{"compound": "tetragonal TiFeMgO4", "space_group": "No. 76", "method": "HSE06", "calculated minimum vertical gap between the valence and conduction bands [eV]": 2.38}
{"compound": "orthorhombic ZrZnBa2Te5", "space_group": "No. 36", "method": "HSE06", "calculated minimum vertical gap between the valence and conduction bands [eV]": 0.73, "calculated band-gap energy (incl. SOC) [eV]": 0.42, "calculated Eg^dir (with SOC) [eV]": 0.46}
{"compound": "monoclinic TeSeO4", "space_group": "No. 5", "method": "HSE06", "calculated minimum vertical gap between the valence and conduction bands [eV]": 5.14, "calculated band-gap energy (incl. SOC) [eV]": 4.30, "theoretical density [g/cm³]": 4.94, "signed distance to the hull of all other phases (positive above) [meV atom⁻¹]": 77, "measured": "TeSeO4 (Cc): density 4.927 g/cm³ (X-ray diffraction)"}
{"compound": "trigonal AgYSrBr6", "space_group": "No. 163", "method": "HSE06", "calculated minimum vertical gap between the valence and conduction bands [eV]": 4.74, "calculated band-gap energy (incl. SOC) [eV]": 4.65}
{"compound": "orthorhombic LaMn2CmO6", "space_group": "No. 26", "method": "HSE06", "calculated minimum vertical gap between the valence and conduction bands [eV]": 1.47, "calculated band-gap energy (incl. SOC) [eV]": 1.45}
{"compound": "monoclinic Mn4Pb7O15", "space_group": "No. 7", "method": "r2SCAN+U", "calculated minimum vertical gap between the valence and conduction bands [eV]": 1.10}
{"compound": "rhombohedral Al3GaTe5", "space_group": "No. 155", "method": "HSE06", "calculated minimum vertical gap between the valence and conduction bands [eV]": 1.69, "calculated band-gap energy (incl. SOC) [eV]": 1.58}
{"compound": "Bi2MgS4", "space_group": "Fd-3m", "method": "r2SCAN+rVV10", "calculated minimum vertical gap between the valence and conduction bands [eV]": 2.50, "calculated band-gap energy (incl. SOC) [eV]": 1.44}
{"compound": "monoclinic AcCN2Cl", "space_group": "No. 11", "method": "HSE06", "calculated minimum vertical gap between the valence and conduction bands [eV]": 5.41, "calculated band-gap energy (incl. SOC) [eV]": 5.04, "calculated Eg^dir (with SOC) [eV]": 5.42}
{"compound": "tetragonal SnCdTl2Se4", "space_group": "No. 121", "system": "at the r2SCAN+rVV10 geometry", "method": "G0W0 from HSE06", "calculated minimum vertical gap between the valence and conduction bands [eV]": 1.65, "measured": "band gap 1.32 eV (300 K, optical absorption)"}
{"compound": "orthorhombic AgHoBaSe3", "space_group": "No. 63", "method": "HSE06", "remark": "4f levels left out", "calculated minimum vertical gap between the valence and conduction bands [eV]": 2.34}
{"compound": "orthorhombic ScMgYSe4", "space_group": "No. 74", "method": "HSE06", "calculated minimum vertical gap between the valence and conduction bands [eV]": 2.07, "calculated band-gap energy (incl. SOC) [eV]": 1.93, "calculated Eg^dir (with SOC) [eV]": 1.93}
{"compound": "trigonal CaSrBaBr6", "space_group": "No. 163", "method": "HSE06", "calculated minimum vertical gap between the valence and conduction bands [eV]": 5.82, "calculated band-gap energy (incl. SOC) [eV]": 5.74}
{"compound": "trigonal CoLaTeO6", "space_group": "No. 149", "method": "GW (G0W0 from r2SCAN)", "calculated minimum vertical gap between the valence and conduction bands [eV]": 3.53, "quasiparticle residue at the top of the valence band": 0.70, "renormalisation factor Z at the conduction-band minimum": 0.71, "calculated band-gap energy (incl. SOC) [eV]": 3.50, "calculated Eg^dir (with SOC) [eV]": 3.50}
{"compound": "orthorhombic AgVO8I2", "space_group": "No. 56", "system": "single point on the r2SCAN geometry", "method": "r2SCAN0", "calculated minimum vertical gap between the valence and conduction bands [eV]": 3.63}
{"compound": "melilite-type Be2Nd2SiO7", "method": "HSE06", "remark": "4f levels left out", "calculated minimum vertical gap between the valence and conduction bands [eV]": 6.70}
{"compound": "orthorhombic SnHgCu2S4", "space_group": "No. 31", "method": "HSE06", "calculated minimum vertical gap between the valence and conduction bands [eV]": 0.74, "calculated band-gap energy (incl. SOC) [eV]": 0.73, "calculated Eg^dir (with SOC) [eV]": 0.73, "measured": "SnHgCu2S4 (I-42m): optical gap 0.9 eV (at an unstated temperature), band gap 0.9 eV (powder, diffuse reflectance)"}
{"compound": "monoclinic Ce2TlRb3Se6", "space_group": "No. 12", "method": "HSE06", "calculated minimum vertical gap between the valence and conduction bands [eV]": 1.20, "calculated band-gap energy (incl. SOC) [eV]": 1.06, "calculated Eg^dir (with SOC) [eV]": 1.06}
{"compound": "monoclinic BaI2O6", "space_group": "No. 15", "method": "HSE06", "calculated minimum vertical gap between the valence and conduction bands [eV]": 5.12}
{"compound": "alpha-Zn2V2O7", "space_group": "C2/c", "method": "HSE06", "calculated minimum vertical gap between the valence and conduction bands [eV]": 4.15}
{"compound": "trigonal Nb2CdRa3O9", "space_group": "No. 164", "method": "HSE06", "calculated minimum vertical gap between the valence and conduction bands [eV]": 4.57, "calculated band-gap energy (incl. SOC) [eV]": 4.41, "calculated Eg^dir (with SOC) [eV]": 4.49}
{"compound": "Sc7BBr12", "space_group": "R-3", "method": "HSE06", "calculated minimum vertical gap between the valence and conduction bands [eV]": 0.85}
{"compound": "monoclinic TiMnCa2O6", "space_group": "No. 14", "method": "HSE06", "calculated minimum vertical gap between the valence and conduction bands [eV]": 3.15}
{"compound": "orthorhombic MnBa2Te3", "space_group": "No. 62", "method": "HSE06", "calculated minimum vertical gap between the valence and conduction bands [eV]": 2.03, "calculated band-gap energy (incl. SOC) [eV]": 1.90}
{"compound": "triclinic PtBeBr6", "space_group": "No. 2", "method": "HSE06", "calculated minimum vertical gap between the valence and conduction bands [eV]": 2.17, "calculated band-gap energy (incl. SOC) [eV]": 2.05}
{"compound": "monoclinic IrNa2Rb3O6", "space_group": "No. 12", "method": "HSE06", "calculated minimum vertical gap between the valence and conduction bands [eV]": 1.00}
{"compound": "monoclinic GaCs3S3", "space_group": "No. 12", "method": "HSE06", "calculated minimum vertical gap between the valence and conduction bands [eV]": 3.76, "calculated band-gap energy (incl. SOC) [eV]": 3.76}
{"compound": "triclinic PtCdMgO4", "space_group": "No. 1", "method": "HSEsol", "calculated minimum vertical gap between the valence and conduction bands [eV]": 2.70, "calculated band-gap energy (incl. SOC) [eV]": 2.63, "theoretical density [g/cm³]": 7.93, "signed distance to the hull of all other phases (positive above) [meV atom⁻¹]": 21}
{"compound": "CuAlCr4Te8", "space_group": "F-43m", "method": "HSE06", "calculated minimum vertical gap between the valence and conduction bands [eV]": 0.85}
{"compound": "orthorhombic PdAsS", "space_group": "No. 60", "method": "HSE06", "calculated minimum vertical gap between the valence and conduction bands [eV]": 1.62, "calculated band-gap energy (incl. SOC) [eV]": 1.46}
{"compound": "C10H17ON", "space_group": "P1", "method": "HSE06", "calculated minimum vertical gap between the valence and conduction bands [eV]": 6.95, "calculated band-gap energy (incl. SOC) [eV]": 6.95}
{"compound": "monoclinic UYbSi2O7", "space_group": "No. 5", "method": "HSE06", "calculated minimum vertical gap between the valence and conduction bands [eV]": 0.28}